Calculated properties

compound; symmetry; system; experimental value; functional; remark; result
InGa2AlN2As2; No. 6; -; -; PET-MAD-S 1.6 (machine-learned potential); -; minimum optical phonon frequency ω_min at the Γ point (imaginary modes negative) 64.61 cm⁻¹
Sr3Sc2Bi4; No. 12; -; -; r²SCAN+rVV10; -; DOS at the Fermi level (SOC included) 0.49 per eV per atom
Sr6PbFe4O10Br4Cl2; No. 25; -; -; HSE06 hybrid DFT; or more, without spin-orbit coupling; HSE06 hole effective mass along the heaviest direction 50 m0
Au2ZnSiS3Te; No. 8; -; -; DFT (PBEsol); -; m_e* 0.37 m0
hexagonal VSi2; -; dilute-limit Ir incorporation; -; r2SCAN meta-GGA; "it replaces V; with a chemical potential of -1.39 eV for the replaced atom"; solution enthalpy referenced to the pure solute element -0.90 eV
In7AlAs8; No. 160; -; -; r²SCAN+rVV10; -; cell volume per atom 27.4 Å3/atom
NdP5; P21/m; (110) surface, ending in half a plane of P over P and P, from the bulk band edges; -; r2SCAN meta-GGA; 4f levels left out; conduction band minimum below the vacuum level 4.77 eV
MgHfZn2; No. 225; -; -; PET-OMat-S (machine-learned potential); -; cell volume per atom 17.6 Å3/atom
Mg2Rh12As7; No. 174; -; -; r2SCAN meta-GGA; -; enthalpy of formation -0.55 eV per atom
Ti2Hg2O; No. 164; -; -; r2SCAN meta-GGA; -; bulk elastic modulus 117 GPa
beta-Sn; -; ε_[001] = +1.2%, uniaxial; unstrained Sn (I41/amd): volume 27.05 Å³/atom (diffraction); PET-OMat-S (machine-learned potential); -; cell volume per atom 28.7 Å3/atom
Pd14PtTe; No. 38; -; -; r2SCAN meta-GGA; -; "size of the spin moment per platinum atom with spin-orbit interaction included 0.14 μB; spin contribution to the total magnetic moment with SOC 2.78 μB per formula unit"